Simulation summary

Mg1 N2 Zr1 (No. 166), conduction electrons
functional: HSE06+SOC
Seebeck coefficient at 900 K (doping 1e+18 per cm³): -634 μV/K
Seebeck coefficient at 900 K (doping 1e+19 per cm³): -436 μV/K
Seebeck coefficient at 900 K (doping 1e+20 per cm³): -243 μV/K
Seebeck coefficient at 900 K (doping 1e+21 per cm³): -88 μV/K

K1 Rb1 S4 Sc2 (No. 187)
functional: r²SCAN
lowest optical phonon at the zone centre (negative if imaginary): 59.97 cm⁻¹
mean electronic relative permittivity: 5.110
long-wavelength refractive index (mean over directions): 2.261
birefringence (extraordinary less ordinary index): -0.327

Cr1 Nb2 Se4 (No. 12)
functional: r²SCAN
computed band gap: 0.00 eV

Ca2Sc2Si2O (I4/mmm), holes
functional: r2SCAN+SOC
remark: The undoped crystal's own electrons and holes change the coefficient by 10 μV/K or more up to 10²⁰ per cm³ at 300 K, up to 10²⁰ at 600 K and up to 10²¹ at 900 K, and the second set's often at heavier doping and lower temperature too. Those values, of which some even have their sign reversed, hang on the overlap, and on giving electrons and holes the same relaxation time. r2SCAN can close a real gap
Seebeck coefficient at 600 K (doping 1e+18 per cm³): -15 μV/K
Seebeck coefficient at 600 K (doping 1e+19 per cm³): -14 μV/K
Seebeck coefficient at 600 K (doping 1e+20 per cm³): -5 μV/K
Seebeck coefficient at 600 K (doping 1e+21 per cm³): 33 μV/K

Ca1 Sn6 Y1 (No. 123)
functional: r²SCAN
reflectance (450 nm): 73 %
reflectance (550 nm): 78 %
reflectance (633 nm): 79 %
reflectance (650 nm): 79 %

Nd3RuO7 (Amm2)
functional: r²SCAN
remark: 4f levels left out
energy above hull: 0.0 meV/atom
density: 6.97 g/cm³
net moment without 4f moments: 0.00 μB per formula unit

Ag2 Nb3 (No. 139)
functional: r²SCAN
density: 9.286 g/cm³
mean distance to the nearest neighbour: 2.811 Å
lattice constant a: 3.374 Å
lattice constant c: 15.53 Å
mean distance from the Ag site to its 14 nearest neighbours: 3.042 Å

Fe1 In4 Ru3 Sc4 (No. 44)
functional: r²SCAN
remark: doubtful: a missing or small moment may come from starting with too little spin, or none
formation energy: -0.38 eV/atom

Co (No. 223)
functional: GGA-PBEsol
volume: 10.6 Å³/atom
lab value: Co (Fm-3m): volume 11.17 Å³/atom (diffraction)

B1 Co1 Fe1 (No. 69)
functional: r2SCAN+SOC
spin magnetisation: 1.61 T

Ag1 F6 Pd1 (No. 9)
functional: r²SCAN
shear modulus: 16.2 GPa
Young's modulus: 43.1 GPa
Poisson ratio: 0.33
density: 5.19 g/cm³
hydrostatic bulk modulus: 42.6 GPa
universal anisotropy index: 1.3

Ti (0001) (P6_3/mmc)/Cs2O (0001) (R-3m), coincidence cell 2
functional: r2SCAN+rVV10
remark: this method failed a lab check: work of separation
work of separation: 0.468 J/m²